{"formula": "sodium magnesium ruthenium hydride (Na2Mg2RuH8)", "sg": "Pbam", "case": "holes", "xc": "r2SCAN with spin–orbit coupling", "remark": "The holes are so heavy that they may hop rather than move in bands, which the calculation assumes", "Seebeck coefficient at 900 K and a carrier concentration of 1e+18 cm⁻³ [μV/K]": 801, "Seebeck coefficient at 900 K and a carrier concentration of 1e+19 cm⁻³ [μV/K]": 603, "Seebeck coefficient at 900 K and a carrier concentration of 1e+20 cm⁻³ [μV/K]": 405, "Seebeck coefficient at 900 K and a carrier concentration of 1e+21 cm⁻³ [μV/K]": 208}
{"formula": "zirconium tantalum silicide (Zr2Ta3Si4)", "sg": "P21/c", "xc": "r2SCAN", "Bader partial charge averaged over Zr sites [e]": 1.45, "Bader partial charge averaged over Ta sites [e]": 0.78, "Bader partial charge averaged over Si sites [e]": -1.31}
{"formula": "silver protactinium chloride (Ag3PaCl8)", "sg": "C222", "xc": "r2SCAN+rVV10", "hole effective mass along the b axis [m0]": 1.1, "hole effective mass along [100] [m0]": 2.2, "hole effective mass along the c axis [m0]": 2.3}
{"formula": "sodium lithium neptunium oxide (NaLi2NpO4)", "sg": "I-4m2", "xc": "r2SCAN+U", "formation energy relative to the convex hull [meV per atom]": 41, "D_calc [g/cc]": 6.13}
{"formula": "niobium nickel selenide (Nb2NiSe5)", "sg": "Cmcm", "xc": "r2SCAN+rVV10", "area-normalized exfoliation energy [meV/Å^2]": 20.9, "exfoliation energy E_exf [meV per atom]": 71, "monolayer density of states at the Fermi level [per eV per atom]": 0.23, "monolayer band overlap [eV]": 0.06, "Φ_monolayer [eV]": 5.29}
{"formula": "scandium aluminum iridium oxide (ScAlIrO6)", "sg": "P-31c", "xc": "r2SCAN", "B/G ratio": 1.99, "speed of longitudinal sound waves [km/s]": 7.09, "v_t [km/s]": 3.89, "v_m [km/s]": 4.33, "Θ_D [K]": 586, "amorphous limit of the lattice thermal conductivity [W/m·K]": 1.7}
{"formula": "intermetallic Nb2RuPdSn2", "sg": "I-42d", "xc": "r2SCAN", "remark": "signs depend on the cell's orientation", "r63^el [pm/V]": 1.55, "r41^el [pm/V]": 1.55}
{"formula": "KCuBr2", "sg": "Cmcm", "xc": "r2SCAN+rVV10", "formation energy relative to the convex hull [meV per atom]": 30, "cohesive energy (E_coh) [eV atom⁻¹]": 3.14, "D_calc [g/cc]": 3.97}
{"formula": "manganese nickel arsenide (MnNiAs2)", "sg": "Pmn21", "xc": "r2SCAN", "remark": "metallic, and in good metals electrons carry most of the heat", "B/G ratio": 1.93, "speed of longitudinal sound waves [km/s]": 4.48, "v_t [km/s]": 2.48, "v_m [km/s]": 2.77, "Θ_D [K]": 331, "amorphous limit of the lattice thermal conductivity [W/m·K]": 0.85}
{"formula": "C6H7NSe3", "sg": "P21/m", "xc": "LDA", "calculated lowest direct band-gap energy E_dir [eV]": 0.862}
{"formula": "scandium titanium tantalum nitride (Sc3Ti2TaN6)", "sg": "C2/m", "xc": "r2SCAN", "nitrogen 2p occupation number per atom": 4.2, "occupied N 2p band centre relative to E_F [eV]": -5.09}
{"formula": "tetragonal U3Si", "xc": "MS2", "volume [Å³ per atom]": 18.1, "experiment": "volume = 19.77 Å³/atom (diffraction)"}
{"formula": "HfRh2Zn", "sg": "Fm-3m", "case": "on the lattice of HfAu2Zn", "xc": "rVV10", "electronic density of states near the Fermi level (within about 0.2 eV) [states/eV per atom]": 0.433, "average Fermi velocity [10⁵ m/s]": 3.515}
{"formula": "intermetallic Pt5In", "sg": "P-62m", "xc": "HSE06", "electronic density of states near the Fermi level (within about 0.2 eV) [states/eV per atom]": 0.780}
{"formula": "potassium sodium palladium hydride (KNaPdH4)", "sg": "I-4m2", "xc": "r2SCAN", "Bader partial charge averaged over K sites [e]": 0.80, "Bader partial charge averaged over Na sites [e]": 0.87, "Bader partial charge averaged over Pd sites [e]": -0.11, "Bader partial charge averaged over H sites [e]": -0.39}
{"formula": "hafnium palladium bismuth antimonide (Hf3Pd4Bi2Sb2)", "sg": "Fmm2", "case": "neutral Hf self-interstitial, 33-site supercell", "xc": "HSE06", "calculated width of the largest electronic gap close to E_F [eV]": 0.397, "calculated energy gap between occupied and unoccupied states [eV]": 0.000}
{"formula": "K2CeTe3O12", "sg": "R-3m", "xc": "r2SCAN", "tellurium electric field gradient (V_zz) [×10²¹ V/m²]": -19.9, "EFG asymmetry parameter η at the Te site": 0.25}
{"formula": "barium titanium vanadium sulfide (Ba2TiVS6)", "sg": "P-3m1", "xc": "r2SCAN", "magnetic moment per atom [μ_B/atom]": 0.00}
{"formula": "β-Ga2O3/β-Al1.5In0.5O3 on β-Ga2O3(−201)", "xc": "a dielectric-dependent hybrid with spin–orbit coupling", "remark": "this method failed a lab check: barrier for holes", "valence band offset of the first layer with respect to the second layer [eV]": 0.047}
{"formula": "intermetallic MoRh6Ga", "sg": "P4/mmm", "xc": "PBEsol", "bulk modulus [GPa]": 274}
{"formula": "Cs2CAs2", "sg": "I4/mmm", "xc": "r2SCAN", "optical extinction coefficient at a wavelength of 193 nm": 0.882}
{"formula": "β-InSe", "sg": "P63/mmc", "case": "neutral In vacancy, In-rich conditions", "xc": "LDA", "defect formation enthalpy ΔH_f [eV]": 2.03}
{"formula": "Zn0.25Cd0.75Se/Zn0.625Cd0.375Se0.6875Te0.3125 on Hg0.1875Mg0.8125Se(001)", "xc": "HSE06 with spin–orbit coupling", "conduction band offset of the second layer with respect to the first layer [eV]": 0.360, "valence band offset of the first layer with respect to the second layer [eV]": -0.378, "calculated band gap E_g of the first layer [eV]": 1.530, "calculated band gap E_g of the second layer [eV]": 1.512}
{"formula": "C20H8Cl2N4O4", "sg": "P21/c", "xc": "r2SCAN+rVV10", "m*_DOS (electrons) [m0]": 8.4, "CB effective density of states at 300 K [cm^-3]": 6.1e+20, "spacing of the two lowest CBs [eV]": 0.00, "effective mass of a hole (m*_h) [m0]": 12, "m_h* (DOS) [m0]": 11, "effective density of states in the valence band at 300 K [cm^-3]": 8.9e+20}
{"formula": "chromium ruthenium silicide (CrRu2Si)", "sg": "R-3m", "xc": "optB86b-vdW", "largest local spin magnetic moment μ_spin [Bohr magnetons]": 2.106}
{"formula": "CS2", "sg": "Cmce", "case": "P = 2 GPa", "xc": "PET-OMAD-S+D3(BJ) (machine-learned potential)", "remark": "doubtful: it relaxed to a cell whose proportions differ from the given one's by over 8%; without LO-TO splitting", "highest-frequency Γ mode without LO–TO splitting [cm-1]": 1553, "experiment": "CS2 (Cmce) at ambient pressure: highest zone-centre phonon = 1530 cm⁻¹ (ATR infrared)"}
{"formula": "rhodium indium antimonide (Rh4InSb3)", "sg": "Pm", "xc": "r2SCAN", "ħω_p [eV]": 3.40, "root-mean-square Fermi velocity [×10⁵ m/s]": 6.71, "product of electrical resistivity ρ and carrier mean free path λ [×10⁻¹⁶ Ω m²]": 29.5, "minimum plasma energy ħω_p [eV]": 2.46, "largest intraband plasma frequency [eV]": 4.58, "electrical resistivity times electron mean free path (ρ·λ) for transport along the best axis [×10⁻¹⁶ Ω m²]": 16.3}
{"formula": "L12 Fe3Ga", "xc": "PBEsol+DMFT at 600 K with a fixed double counting, paramagnetic", "PM-state E_gap (DMFT) [eV]": 0.0, "max. local √⟨m_z²⟩ (DMFT) [Bohr magnetons]": 2.31, "largest long-lived local moment along one axis in paramagnetic DMFT [Bohr magnetons]": 1.75}
{"formula": "AgHg2InSe4", "sg": "Cm", "case": "electrons", "xc": "HSE06 with spin–orbit coupling", "maximum power factor divided by relaxation time at 600 K with a Seebeck coefficient magnitude of at least 100 μV/K [×10¹⁰ W/(m K² s)]": 2.3, "maximum power factor divided by relaxation time at 900 K with a Seebeck coefficient magnitude of at least 100 μV/K [×10¹⁰ W/(m K² s)]": 4.6}
{"formula": "Pd2NiAu", "sg": "P4/mmm", "case": "Ag substituting for Au, 12.5% Ag", "xc": "r2SCAN", "unit-cell edge length a [Å]": 2.816, "unit cell dimension c [Å]": 7.363, "average distance from the impurity site to the 12 nearest atoms [Å]": 2.843, "lattice volume change on a per-atom basis [%]": 0.071}
{"formula": "Cu3GeTa3O11", "sg": "R-3c", "case": "temperature: 300", "xc": "Boltzmann equation in r2SCAN+U", "κ_l,avg at T = 300 K from r²SCAN+U [W/m·K]": 2.63, "lattice thermal conductivity along the least conductive direction at 300 K (BTE, r2SCAN+U) [W/m·K]": 2.51, "ratio of maximum to minimum directional lattice thermal conductivity at 300 K from the Boltzmann transport equation with r2SCAN+U": 1.14, "average frequency-normalised phonon broadening at 300 K at the r2SCAN+U level [%]": 3.6, "relative contribution of phonon coherences to the lattice thermal conductivity at 300 K (BTE, r2SCAN+U) [%]": 22.34}
{"formula": "CdTe", "sg": "Pa-3", "xc": "r2SCAN", "electronic part of the relative permittivity at the r²SCAN level": 9.70, "experiment": "CdTe (F-43m): electronic permittivity = 7.1"}